compound, space group, case, method, remark, V/N [Å³ per atom], measured
C16H14CoN8, P21/c, -, r2SCAN+rVV10, -, 10, -
CdLaNi, No. 189, -, DFT (PBEsol), -, 21, -
Li4MgBr6, Cc, -, r2SCAN+rVV10, -, 26, -
La2CuNiO6, P-1, -, r2SCAN+U, -, 11, -
ordered Sn₀.₁₂₅Ge₀.₁₂₅Si₀.₇₅, No. 82, 3 + 3 superlattice, HSE06 hybrid DFT, -, 22, -
Al₂InN₃, No. 119, +1% biaxial strain in the (001) plane, vdW-DF-cx, -, 12, -
Au₂HfPd₆, No. 136, -, r2SCAN meta-GGA, -, 16, -
GaInMnO₄, No. 74, -, r2SCAN+U, -, 12, -
ordered Si₁.₅Sn₀.₅C, No. 156, at 8 GPa, DFT (PBEsol), -, 14, -
ordered Hf₂.₅Zr₀.₅Se₄, No. 1, -, r2SCAN meta-GGA, -, 22, -
YRu2Sb2, I4/mmm, -, HSEsol, -, 20, -
Co₈NiPt₂, No. 8, -, EAM (force field), -, 12, -
SrAu3Ge3, P21/m, -, r2SCAN meta-GGA, -, 24, -
AuBaSn₂Zn, No. 119, -, r2SCAN meta-GGA, -, 26, -
GeMg₂SiSr₂, No. 99, -2.25% uniaxial strain along [110], r2SCAN meta-GGA, -, 26, -
cubic perovskite BaCrO3, Pm-3m, -, r2SCAN-L, not the ground state, 12, -
double perovskite GeLa₂MgO₆, -, -2% biaxial strain in the (0001) plane, DFT (PBEsol), -, 11, -
CaCuYZn, No. 216, -, r2SCAN meta-GGA, -, 22, -
Cr₂GaNaO₄, No. 121, -, r2SCAN+U, -, 11, -
BMoV, No. 62, -, r2SCAN meta-GGA, -, 11, -
Ni₂ReTi₃, No. 123, -, r2SCAN meta-GGA, -, 14, -
BrCs₂HfI₅, No. 107, -, PET-MAD-S 1.6 (machine-learned potential), -, 44, -
Cr5Ir, P4/mmm, -1% biaxial strain in the (100) plane, r2SCAN meta-GGA, doubtful, 13, -
CaO₆U₂, No. 71, -, r2SCAN+U, -, 13, -
COZr₂, No. 166, at 2 GPa, DFT-LDA, -, 12, -
KSnTe₃Zn, No. 11, -, r2SCAN+rVV10, -, 33, -
Au₃InSc₄, No. 166, at 3 GPa, r2SCAN+SOC, -, 19, -
LaRuSi₂, No. 63, -, DFT (PBEsol), -, 19, -
GaSbTi, No. 129, -, PET-OMat-S (machine-learned potential), -, 19, -
CdMgPdZr, No. 216, -, DFT (PBEsol), -, 18, -
zinc-blende InAs, F-43m, -, r2SCAN+rVV10, -, 28, volume 27.79 Å³/atom (diffraction)
Ge₃Lu₄O₁₄Si, No. 166, -, MACE-MPA-0 (machine-learned potential), -, 11, -